DFT results

SOGGA gives MnAlO3 in R-3 (remark: not the ground state) a density of states within about 0.2 eV of the Fermi level of 0.578 states/eV per atom, a spin polarisation near the Fermi level of 99.84 % and a largest spin moment on one atom of 3.655 μB.

HSE06 predicts that HfMnGa in I4mm has a formation energy of 0.31 eV per atom.

When La2Sb (I4/mmm) is measured, the formation enthalpy is -293.8 kJ/mol (300 K, direct-reaction isoperibol calorimetry). WC gives La2Sb in I4/mmm a formation energy of -0.91 eV per atom.

r2SCAN predicts that CaLa2SnO6 in R-3 has a rms displacement along one axis at 298 K (Ca) of 0.074 Å, a rms displacement along one axis at 298 K (La) of 0.090 Å, a rms displacement along one axis at 298 K (Sn) of 0.062 Å and a rms displacement along one axis at 298 K (O) of 0.110 Å.

LAK gives Mg2Sc3AlO8 in R-3m (remark: doubtful: it includes the strain energy of another functional's geometry) a formation energy of -3.49 eV per atom.

r2SCAN predicts that TaSb2 (tantalum diantimonide) in C2/m has a field gradient Vzz (Ta) of -17.8 ×10²¹ V/m², a field gradient's asymmetry (Ta) of 0.31, a quadrupole coupling size (Ta) of 1362 MHz and a highest NQR line (Ta) of 289 MHz.

HSE06 predicts that BaCuOsO6 in C2 has a calculated least direct gap of 1.38 eV and a calculated band gap with spin-orbit coupling of 1.27 eV.

M06-HF predicts that C10H6Te2 in P-1 (under biaxial strain of -3.6% in the (001) plane) has a calculated band gap of 7.74 eV.